Calculated properties

formula & space group & case & functional & remark & result & measured \\
\hline
FrYTe₂ & P6₃/mmc, #194 & - & HSE & - & calculated band gap 2.05 eV & - \\
Tb₂Fe₂CSi₂ & C2/m, #12 & - & HSE & - & net magnetic moment 1.78 μB/atom & - \\
BiGaO3 & R3c & neutral Bi vacancy & r²SCAN & - & change of the net moment by a vacancy 2.33 μB & - \\
ScTa₄C₄ & I4/m, #87 & - & r²SCAN & - & colour CIELAB (L*) 77; colour CIELAB (a*) 0.00; colour CIELAB (b*) -1; colour CIELAB (C*) 2 & - \\
pyrochlore lutetium stannate & - & Ce_Lu center & r2SCAN with HSE06 band edges & further charges may be stable & emission width at 300 K (hole capture at charge 0) 0.61 eV & - \\
Y₂Pt₆Si & R3̄m, #166 & - & r²SCAN & metallic, and in good metals electrons carry most of the heat & bulk over shear modulus 2.87; longitudinal sound speed 4.31 km/s; transverse sound speed 2.10 km/s; mean sound speed 2.36 km/s; Debye temperature 270 K; minimum lattice thermal conductivity 0.70 W/(m K) & - \\
Lu₆RuO₁₂ & R3̄, #148 & at 600 K & r²SCAN & - & frequency below which heat is carried (50%) 46 cm-1; frequency below which heat is carried (90%) 320 cm-1 & - \\
C9H6Br3N & P-1 & - & r2SCAN + SOC & - & valence spin splitting 0.00 meV; valence spin splitting coefficient α 0.00 eV Å; conduction spin splitting 0.00 meV; conduction spin splitting coefficient α 0.00 eV Å & - \\
Co₄PdAl₅ & P4/mmm, #123 & - & r²SCAN & - & states at the Fermi level 0.29 per eV per atom & - \\
K₂AgCl₄ & P4/mmm, #123 & - & HSE & - & calculated band gap 1.65 eV & - \\
Y₃PdGa₃Si₂ & P6̄2m, #189 & - & r²SCAN & - & mean interband ε2 from 800 to 2500 nm 23 & - \\
HfNbMn3Ge4 & Fmm2 & - & r²SCAN & - & density of states within about 0.2 eV of the Fermi level 0.418 states/eV per atom; spin polarisation near the Fermi level 34.26 %; largest spin moment on one atom 2.499 μB & - \\
Ra₄ZrO₆ & R3̄c, #167 & - & r²SCAN & - & net magnetic moment 0.00 μB/atom & - \\
Y6GeSb3Se2 & C2/m & - & r2SCAN+rVV10 & - & permittivity at 633 nm (ε1) 7.8; permittivity at 633 nm (ε2) 11 & - \\
AgAu₂Sn₄ & C2/m, #12 & - & r²SCAN & - & resistivity times mean free path along worst axis 20.6 ×10⁻¹⁶ Ω m² & - \\
B20 PtAl & - & - & DFT-LDA & - & calculated band gap 0.00 eV & band gap = 0 eV (a metal, no gap) \\